| Formula | Space group | System | Theory | Remark | Result | measured |
|---|---|---|---|---|---|---|
| chalcopyrite AgInS2 | I-42d | +4.5% shear strain between [100] and [001] | hybrid DFT (HSE06) | - | theoretical minimum direct band gap 1.502 eV; E_strain 3.845 meV per atom; shear stress τ 1.102 GPa | unstrained AgInS2 (chalcopyrite, I-42d): band gap = 1.9 eV (298 K, low-temperature form) |
| monoclinic CaGe3S4 | #6 | +1.2% biaxial strain in the (010) plane | GW (G₀W₀@r2SCAN) | - | theoretical minimum direct band gap 1.143 eV | - |
| magnesium metasilicate post-perovskite | - | at 3 GPa | LC-ωPBE | - | theoretical minimum direct band gap 13.37 eV; median ħω of optical transitions 22.23 eV | MgSiO3 (enstatite, Pbca) at ambient pressure: band gap = 8.8 eV (300 K, normal-incidence specular reflectance) |
| rhombohedral InAl4P4Sb | #160 | -3% uniaxial strain along [11-20] | GAM | - | theoretical minimum direct band gap 0.563 eV | - |
| rhombohedral Pb3CdSnTe5 | #160 | - | DFT (r2SCAN) | - | theoretical minimum direct band gap 0.863 eV | - |
| rhombohedral Sn2BiSbS5 | #160 | - | hybrid DFT (HSE06) | doubtful: the gap is so narrow that the bands may be crossed or inverted | theoretical minimum direct band gap 0.170 eV | - |
| rock-salt YN | Fm-3m | +0.8% biaxial strain in the (110) plane | QSGW | - | theoretical minimum direct band gap 1.853 eV | unstrained YN (Fm-3m): smallest direct gap = 1.45 eV (powder, optical absorption edge) |
| orthorhombic Zr3TiS8 | #65 | - | PBE0 | - | theoretical minimum direct band gap 1.719 eV | - |
| rhombohedral MgCd2ZnS4 | #160 | - | hybrid DFT (HSE06) | - | theoretical minimum direct band gap 2.540 eV | - |
| KInO2 | P63/mmc | (11-20) surface, 6.6 Å film | HISS | - | theoretical minimum direct band gap 4.056 eV | - |
| trigonal SrMg2N2 | #164 | - | MN12-SX | - | theoretical minimum direct band gap 3.081 eV | - |
| beta-krypton difluoride | #136 | at 1.5 GPa | rVV10 | - | theoretical minimum direct band gap 2.378 eV | - |
| triclinic CaAuF5 | #2 | +1% biaxial strain in the (001) plane | hybrid DFT (HSE06) | - | theoretical minimum direct band gap 4.566 eV | - |
| tetragonal Zn5S4Te | #119 | - | rev-vdW-DF2 | - | theoretical minimum direct band gap 0.959 eV | - |
| orthorhombic Na2H11PO8 | #31 | +3% uniaxial strain along [100] | CAM-B3LYP | - | theoretical minimum direct band gap 10.30 eV | - |
| tetragonal FrBa2F5 | #139 | - | DFT-PBEsol | - | theoretical minimum direct band gap 5.624 eV | - |
| MgHg2ZnTe4 | R3m | - | evGW0@r2SCAN | - | theoretical minimum direct band gap 1.063 eV | - |
| γ-TaNO | - | - | vdW-DF-cx | - | theoretical minimum direct band gap 2.449 eV | smallest direct gap = 2.59 eV (powder, optical) |
| SrAgSCl | P4/nmm | - | SCAN0 | - | theoretical minimum direct band gap 3.155 eV | - |
| trigonal Ba2CdF6 | #164 | - | mBEEF | - | theoretical minimum direct band gap 6.006 eV | - |
| rhombohedral barium bismuthate | - | +1.12% shear strain between [1-100] and [0001] | DFT (r2SCAN) | doubtful: the cells may differ in a second way, such as a distortion that only some of them made, so their differences needn't come from the stated change | theoretical minimum direct band gap 1.276 eV | - |
| orthorhombic KLi2F3 | #71 | +0.8% biaxial strain in the (010) plane | HISS | - | theoretical minimum direct band gap 10.61 eV; E_strain 0.375 meV per atom; direction-averaged in-plane stress σ_ip (positive for tension) 0.643 GPa | - |
| CuAl3As2Se2 | P-4m2 | - | SCAN0 | - | theoretical minimum direct band gap 2.936 eV | - |
| monoclinic Li2N2C2SO | #6 | - | DSH | - | theoretical minimum direct band gap 7.634 eV | - |
| orthorhombic CaZn5O6 | #21 | - | DFT (r2SCAN) | - | theoretical minimum direct band gap 1.663 eV | - |
| rhombohedral Pb2CdSnTe4 | #160 | -1.5% uniaxial strain along [0001] | hybrid DFT (HSE06) | doubtful: the cell may not be fully relaxed | theoretical minimum direct band gap 0.917 eV; E_strain 1.132 meV per atom | - |
| orthorhombic RbYLuF7 | #38 | on the lattice of CsYLuF7 | HSE12 | - | theoretical minimum direct band gap 9.258 eV | - |
| CaMn2O8 | P-3m1 | - | ωB97X | - | theoretical minimum direct band gap 7.903 eV | - |
| rhombohedral sodium yttrium sulfide (NaYS2) | #166 | - | evGW0@r2SCAN | - | theoretical minimum direct band gap 5.008 eV | - |
| tetragonal AlB4N5 | #82 | +3% biaxial strain in the (001) plane | hybrid DFT (HSE06) | - | theoretical minimum direct band gap 6.525 eV | - |
| trigonal YInW2O8 | #164 | - | hybrid DFT (HSE06) | - | theoretical minimum direct band gap 5.207 eV | - |
| tetragonal CaNiO2 | #123 | at 12 GPa | hybrid DFT (HSE06) | doubtful | theoretical minimum direct band gap 2.535 eV | - |